{"formula": "silica", "sg": "Cc", "xc": "r²SCAN+rVV10", "theoretical density [g/cc]": 2.31, "formation energy with respect to competing phases [meV per atom]": 23, "cohesive energy (E_coh) [eV/atom]": 6.54, "lab value": "density 2.3 g/cm³ (tridymite); SiO2 (phase not stated): cohesive energy 6.24 eV per atom (atomization enthalpy at 298 K, from measured heats, thermochemical cycle)"}
{"formula": "strontium zinc tantalate", "sg": "P4/mmm", "xc": "r²SCAN", "calculated energy gap [eV]": 0.0}
{"formula": "MnSr2Ge2", "sg": "Cmcm", "xc": "r²SCAN", "maximum magnetic moment on an individual atom [Bohr magnetons]": 4.04, "saturation magnetization [T]": 0.00, "spin polarization ratio at the Fermi energy (absolute value) [%]": 0.0, "ferromagnetic stabilization energy relative to the lowest competing magnetic order [meV per magnetic atom]": -258}
{"formula": "SnPbCa2Te4", "sg": "P4/mmm", "xc": "r²SCAN", "V/N [A^3/atom]": 33}
{"formula": "LaTeCl", "sg": "Pnma", "xc": "r²SCAN+rVV10", "max. Brillouin FOM (n⁷p²/ρv) [10⁻⁹ m² s/kg]": 361.6, "pressure dependence of the mean index of refraction d⟨n⟩/dP [10⁻³ per GPa]": 10.74, "largest stress-optical coefficient [per TPa]": 11.1, "maximum acousto-optical figure of merit n⁶p²/(ρv³) for longitudinal sound waves [10⁻¹⁵ s³/kg]": 9.38}
{"formula": "SnCu2Br6", "sg": "P-1", "xc": "r²SCAN+rVV10", "calculated lowest direct bandgap [eV]": 0.34}
{"formula": "InGaP2", "sg": "P-4m2", "xc": "MS2", "CBM effective mass [m0]": 0.10, "lab value": "InGaP2 (alloy, F-43m): electron mass 0.092 m_e (film, optically detected cyclotron resonance)"}
{"formula": "Hg2BOF3", "sg": "Pnma", "xc": "r²SCAN+rVV10", "formation enthalpy [eV/atom]": -2.0}
{"formula": "CaRu2As2", "sg": "I4/mmm", "xc": "r²SCAN+rVV10", "theoretical density [g/cc]": 7.29, "formation energy with respect to competing phases [meV per atom]": -73, "cohesive energy (E_coh) [eV/atom]": 5.08, "DOS at the Fermi level [per eV per atom]": 0.27}
{"formula": "Mg4Ba2Sb3As", "sg": "Cm", "xc": "GGA-PBEsol", "V/N [A^3/atom]": 30}
{"formula": "Si3NbN4", "sg": "Pm-3m", "xc": "GGA-PBEsol", "V/N [A^3/atom]": 10}
{"formula": "NbTiCN", "sg": "P4/mmm", "xc": "PW91", "average DOS within approximately ±0.2 eV of the Fermi level [states/eV per atom]": 0.365, "mean Fermi velocity ⟨vF⟩ [10⁵ m/s]": 7.491}
{"formula": "AlMnNi2", "sg": "Fm-3m", "xc": "r²SCAN", "theoretical density [g/cc]": 6.91, "formation energy with respect to competing phases [meV per atom]": -14, "cohesive energy (E_coh) [eV/atom]": 4.53, "DOS at the Fermi level [per eV per atom]": 0.77}
{"formula": "AlInN2", "sg": "R3m", "xc": "PET-OMat-S (machine-learned potential)", "mean phonon thermal conductivity κph at a temperature of 300 K [W/m-K]": 75.10, "phonon thermal conductivity perpendicular to the c-axis at room temperature [W/m-K]": 78.99, "c-axis lattice thermal conductivity at room temperature [W/m-K]": 67.30, "Tr(κL)/3 at room temperature with zero isotopic mass variance [W/m-K]": 75.93}
{"formula": "TiScLa2O6", "sg": "P21/c", "xc": "r²SCAN", "V/N [A^3/atom]": 13}
{"formula": "LaPb3", "sg": "Pm-3m", "case": "at 2 GPa", "xc": "GGA-PBEsol", "remark": "doubtful", "mean Fermi velocity ⟨vF⟩ [10⁵ m/s]": 5.360}